At the r²SCAN+rVV10 level, Bi3 Ce1 S8 Tl4 [R3̄m] shows a volume of 27.1 Å³/atom.
According to vdW-DF3-opt2, LaPdIn<sub>2</sub>Si [Imm2] has a volume of 22.0 Å³/atom.
At the r2SCAN meta-GGA level, SrCaMg<sub>2</sub> [C2/m] shows a volume of 34.2 Å³/atom.
According to r2SCAN meta-GGA, TmNiGe<sub>3</sub> [Cmmm] has a volume of 17.4 Å³/atom.
According to r2SCAN meta-GGA, Ca<sub>9</sub>In<sub>4</sub> [I4/m] has a volume of 33.1 Å³/atom.
According to r2SCAN meta-GGA, Li2SrSiO4 [I-42m] has a volume of 11.1 Å³/atom.
According to r2SCAN meta-GGA, Sr2Ni3AgAs4 [P-4m2] has a volume of 18.3 Å³/atom.
According to HSE06 hybrid DFT, Ag1 Ba1 Bi1 S3 [P2₁/m] has a volume of 26.4 Å³/atom.
According to r²SCAN+rVV10, Pd<sub>2</sub>SI<sub>2</sub> [I4<sub>1</sub>/amd] has a volume of 29.8 Å³/atom.
Experimentally, Pu3Co (Cmcm) has a volume of 21.98 Å³/atom (diffraction). According to r2SCAN meta-GGA, Pu<sub>3</sub>Co [Cmcm] has a volume of 23.5 Å³/atom.
At the SOGGA level, Ba3NiO4 [R-3c] shows a volume of 17.6 Å³/atom.
At the r²SCAN+rVV10 level, In₃AlBi₄ [P4̄3m, no. 215] shows a volume of 33.1 Å³/atom.
At the r2SCAN meta-GGA level, CeCoGa [C2/m] shows a volume of 18.1 Å³/atom.
According to r²SCAN+rVV10, Sc<sub>2</sub>MoZn [P4/mmm] has a volume of 18.2 Å³/atom.
According to r²SCAN+rVV10, a random alloy of Pb<sub>0.733</sub>Sc<sub>0.267</sub>S [Fm-3m] (remark: The cell didn't keep the structure that is given, since its atoms moved up to 1.2 Å from their sites and it was strained by 10%, so its values are those of a distorted form) has a volume of 25.1 Å³/atom.
According to DFT (PBEsol), CdHgVO<sub>4</sub> [Cm] has a volume of 13.4 Å³/atom.
As measured, unstrained RuAl (Pm-3m) has a volume of 13.39 Å³/atom (diffraction). According to rev-vdW-DF2, B2 RuAl (ε_[111] = -3%, uniaxial) has a volume of 13.3 Å³/atom.
At the r²SCAN+rVV10 level, Mn<sub>2</sub>GeSe<sub>5</sub> [P-3m1] shows a volume of 23.4 Å³/atom.
According to r2SCAN meta-GGA, TlTiV<sub>4</sub>S<sub>8</sub> [C2/m] has a volume of 18.6 Å³/atom.
According to r2SCAN meta-GGA, Ta3Si [P42/n] has a volume of 16.8 Å³/atom.
According to r²SCAN+rVV10, LaSbTe [Pnma] has a volume of 31.3 Å³/atom.
According to HSE06 hybrid DFT, ZnGaF<sub>5</sub> [Immm] (ε_[100] = +3%, uniaxial) has a volume of 12.9 Å³/atom.
As measured, Cs2SnP2Se6 (P21/c) has a volume of 32.97 Å³/atom (293 K, diffraction). According to BLYP, Cs<sub>2</sub>SnP<sub>2</sub>Se<sub>6</sub> [P2<sub>1</sub>/c] has a volume of 41.1 Å³/atom.
At the rVV10 level, As<sub>5</sub>P<sub>3</sub> [P3m1] (ε_[11-20] = +2%, uniaxial) shows a volume of 24.4 Å³/atom.
At the r2SCAN meta-GGA level, HfMo<sub>3</sub>O<sub>6</sub> [P6<sub>3</sub>/mcm] shows a volume of 11.3 Å³/atom.
At the r2SCAN meta-GGA level, Ag2Sn [C2/m] shows a volume of 19.9 Å³/atom.
At the r2SCAN meta-GGA level, BaSr<sub>8</sub>Ca<sub>4</sub> [I4/m] shows a volume of 52.6 Å³/atom.
According to r2SCAN meta-GGA, BaPd<sub>2</sub>SbAs [I4/mmm] has a volume of 23.1 Å³/atom.
According to r2SCAN meta-GGA, YGa<sub>2</sub>Sb [P4/mmm] has a volume of 22.0 Å³/atom.
At the PET-OMat-S (machine-learned potential) level, TiCo2Al2 [R3m] (-2% uniaxial strain along [0001]) shows a volume of 13.4 Å³/atom.
According to MACE-MPA-0 (machine-learned potential), CdIn<sub>2</sub>SiN<sub>4</sub> [I-42m] (under an applied pressure of 5 GPa) has a volume of 13.5 Å³/atom.
At the r²SCAN+rVV10 level, TlHg<sub>3</sub>Cd<sub>3</sub>GeSb<sub>3</sub>Se<sub>12</sub> [R3] shows a volume of 29.9 Å³/atom.